First-principles data

- TaO<sub>4</sub>Cl [Pm, #6]: r2SCAN clamped-ion dielectric permittivity ε(∞) 4.11
- Zr3TiO8 [Fmm2]: r2SCAN clamped-ion dielectric permittivity ε(∞) 5.26, minimum optical phonon frequency at q = 0 89 cm^-1, frequency of the highest optical mode at the Γ point (LO–TO splitting included) 801 cm^-1, average frequency of the IR-active modes 125 cm^-1
- antimonyl iodide [Pnma, #62]: r2SCAN clamped-ion dielectric permittivity ε(∞) 5.61
- lithium hexafluoroniobate [Fm-3m, #225]: r2SCAN clamped-ion dielectric permittivity ε(∞) 2.05, minimum optical phonon frequency at q = 0 -32 cm^-1, frequency of the highest optical mode at the Γ point (LO–TO splitting included) 716 cm^-1
- Ba2Sr2Ti3GeO12 [R-3m]: r2SCAN clamped-ion dielectric permittivity ε(∞) 5.37, minimum optical phonon frequency at q = 0 35 cm^-1, frequency of the highest optical mode at the Γ point (LO–TO splitting included) 784 cm^-1, average frequency of the IR-active modes 39 cm^-1
- hexagonal trisodium phosphide: r2SCAN clamped-ion dielectric permittivity ε(∞) 6.42, minimum optical vibrational frequency 89 cm^-1, frequency of the highest optical mode at the Γ point (LO–TO splitting included) 273 cm^-1, ν(Na) for oscillation in unison with its own images 161 cm^-1
- Li<sub>2</sub>NaSb [I-4m2, #119]: r2SCAN clamped-ion dielectric permittivity ε(∞) 8.11, minimum optical phonon frequency at q = 0 49 cm^-1, frequency of the highest optical mode at the Γ point (LO–TO splitting included) 357 cm^-1, average frequency of the IR-active modes 69 cm^-1
- trisodium niobate [I-43m, #217]: r2SCAN clamped-ion dielectric permittivity ε(∞) 3.00, minimum optical vibrational frequency -65 cm^-1, frequency of the highest optical mode at the Γ point (LO–TO splitting included) 802 cm^-1
- germanium(II) sulfide [P6<sub>3</sub>mc, #186]: r2SCAN clamped-ion dielectric permittivity ε(∞) 5.46, minimum optical phonon frequency at q = 0 -13 cm^-1, frequency of the highest optical mode at the Γ point (LO–TO splitting included) 391 cm^-1; vs experiment: GeS (Pnma): electronic permittivity 14.8 (along c)
- Po3TeO9 [R-3]: r2SCAN clamped-ion dielectric permittivity ε(∞) 5.50
- InCsF<sub>4</sub> [P4/mmm, #123]: r2SCAN clamped-ion dielectric permittivity ε(∞) 2.17, minimum optical phonon frequency at q = 0 31 cm^-1, frequency of the highest optical mode at the Γ point (LO–TO splitting included) 575 cm^-1
- cesium tin tribromide [I4/mcm, #140]: r2SCAN clamped-ion dielectric permittivity ε(∞) 5.88